First-principles data

crystal, symmetry, system, functional, remark, result, experimental value
Ti2Sn, I4/mcm, -, GGA-PBEsol, -, atomic volume 18.7 Å3/atom, Ti2Sn (P63/mmc): volume = 17.81 Å³/atom (diffraction)
CrCo3N4, I-42m, -, r²SCAN, -, stiffness coefficient c11 205 GPa; stiffness coefficient c12 148 GPa; stiffness coefficient c13 148 GPa; stiffness coefficient c33 220 GPa; stiffness coefficient c44 77.8 GPa; stiffness coefficient c66 72.7 GPa, -
tolovkite (IrSbS), -, -, r²SCAN, -, hole polaron coupling constant (Froehlich alpha) 0.256; hole polaron binding energy 6.9 meV; hole-polaron mass m_pol 0.54 m₀; averaged LO-phonon energy ELO 27 meV, -
CdMn3Cl8, R-3m, -, r²SCAN+U+rVV10, -, formation energy relative to the convex hull 3 meV per atom; D_calc 3.32 g/cm3, -
vertical ZrSeS/Sb2Te3 heterostructure of monolayers, -, -, r²SCAN+rVV10 with HSE06 band edges, this method failed a lab check: barrier for holes, valence-band offset (bottom layer minus the top layer) 0.902 eV, -
chalcopyrite SnBeAs2, -, (110) facet, r²SCAN, -, surface energy γ 0.83 J m-2, -
CoAu3(NH3)6(CN)6·2H2O, P-1, -, r²SCAN+rVV10, -, absolute value of eQV_zz/h at the oxygen nucleus 8.67 MHz; O NQR frequency ν_NQR (highest line) 2.36 MHz, -
Mo2BiAgO8, I-4, -, r²SCAN, -, mean vibrational wavenumber of the Ag sublattice 86 1/cm; mean vibrational wavenumber of the Bi sublattice 77 1/cm; mean vibrational wavenumber of the Mo sublattice 277 1/cm; mean vibrational wavenumber of the O sublattice 412 1/cm, -